First-principles data

AsCs$_{2}$LiS$_{4}$ [Fddd] by r²SCAN+rVV10 => EFG tensor eigenvalue V$_{zz}$ for Cs 10.4 ×10²¹ V/m², EFG asymmetry (Cs) 0.64, magnitude of C$_{Q}$(Cs) 0.865 MHz, maximum cesium nuclear quadrupole resonance (NQR) frequency 0.178 MHz, EFG tensor eigenvalue V$_{zz}$ for Li 0.014 ×10²¹ V/m², EFG asymmetry (Li) 0.82
amorphous Zr$_{0.83}$Hf$_{0.1}$Al$_{0.07}$O$_{1.97}$ by r²SCAN+rVV10 (remark: a learned potential made the glass) => mass density (ρ) 5.702 g/cm^3, elastic modulus 132.510 GPa, average cation coordination 6.323, bond length averaged over all bonds 2.108 angstrom, formation energy per atom -3.633 eV atom⁻¹
AuCa$_{2}$Sr [P4mm], point defect Sr$_{\mathrm{Ca}}^{×}$ (next to 4 Au, 8 Ca and 1 Sr), 32-atom cell, from the pure elements by DFT-HSE06 (remark: doubtful: it includes the strain energy of another functional's geometry) => E$_{f}$ 0.22 eV
Pr3Al4Si6 [P-3m1] by DFT-r2SCAN => lightness (L*) 74, CIE a* 1, CIELAB b* (+ yellow, − blue) -1, C* (CIELAB color) 2
AgGeLiS$_{4}$Sr [I-4] by r²SCAN shifted to the HSE06 gap => theoretical onset energy in excess of the band gap E$_{g}$ 1.05 eV, threshold energy for direct absorption of 10 per micrometer 3.70 eV, 589 nm absorption coefficient due to k-conserving transitions 0.00 per μm, limiting efficiency of a 0.5-micrometre-thick solar cell based on the direct absorption spectrum 2.0 %
BaFe$_{2}$Se$_{3}$ [Pmc2$_{1}$] by DFT-r2SCAN => mean-field transition temperature T$_{MF}$ 1360 K, Weiss temperature θ$_{W}$ 172 K, magnon bandwidth 334 meV, highest magnon speed 46 km s⁻¹; vs experiment: BaFe2Se3 (Pnma): highest magnon energy 198 meV (the centre of the highest band, at 5 K, by inelastic neutron scattering, on a powder)
Se$_{4}$Tb$_{3}$ [I-43d] by DFT-r2SCAN => interband contribution to ε$_{2}$ at 3 eV 3.0, interband contribution to ε$_{2}$ at 5 eV 11
Fe$_{7}$Pt$_{6}$ [R-3m], (10-11) facet, 12.2 Å film by DFT-r2SCAN (remark: doubtful: it includes the strain energy of another functional's geometry) => E$_{surf}$ 1.89 J/m^2
AlCdF$_{6}$Tl [Imma] by DFT-r2SCAN => average Bader volume of Tl 31.0 Å³, average Bader volume of Cd 14.2 Å³, average Bader volume of Al 3.0 Å³, average Bader volume of F 14.1 Å³
B$_{18}$CScSi$_{4}$ [C2/m], n-type carriers by r²SCAN + spin-orbit coupling (remark: The undoped crystal's own electrons and holes change the coefficient by 10 μV/K or more up to 10¹⁸ per cm³ at 900 K, and the second set's often at heavier doping and lower temperature too. Those values hang on the gap, and on giving electrons and holes the same relaxation time. r2SCAN usually makes a gap too narrow) => S (300 K, doping 1e+18 cm⁻³) -463 uV/K, S (300 K, doping 1e+19 cm⁻³) -271 uV/K, S (300 K, doping 1e+20 cm⁻³) -120 uV/K, S (300 K, doping 1e+21 cm⁻³) -63 uV/K
Fe$_{2}$MnO$_{6}$Ti [R3] by r²SCAN+U => calculated density 4.93 g/cm^3, energy relative to competing phases 36 meV per atom
Mo$_{4}$Nb$_{4}$W$_{3}$, (110) slab, about 9 Å thick (on the ordered crystal's own axes), with Ta for the outermost W by DFT-HSE06 => work function φ 4.25 eV
Ni2MnGeO6 [R3] by r²SCAN+U => elastic stiffness constant C$_{11}$ 390 GPa, elastic stiffness constant C$_{12}$ 153 GPa, elastic stiffness constant C$_{13}$ 138 GPa, elastic stiffness constant C$_{33}$ 338 GPa, elastic stiffness constant C$_{44}$ 120 GPa, elastic stiffness constant C$_{14}$ 5.9 GPa
Cr3Si-type Mo$_{3}$Pt by optPBE-vdW => formation energy from the elements -0.11 eV atom⁻¹
BeCdTe$_{2}$ [Cm] by r²SCAN and r²SCAN+rVV10 (remark: signs depend on the cell's orientation) => linear electrooptic coefficient r11 (ionic term) -0.31 pm/V, linear electrooptic coefficient r42 (ionic term) 0.73 pm/V, linear electrooptic coefficient r31 (ionic term) 0.28 pm/V, linear electrooptic coefficient r33 (ionic term) -0.24 pm/V, linear electrooptic coefficient r53 (ionic term) -0.05 pm/V, linear electrooptic coefficient r23 (ionic term) -0.40 pm/V
Sc3ZrC2S2 [P3m1] by DFT-r2SCAN => 400–700 nm absorption cross section per volume of a sphere in water in the small-particle limit 12 μm²/μm³, 700–1350 nm absorption cross section per volume of a sphere in water in the small-particle limit 6.6 μm²/μm³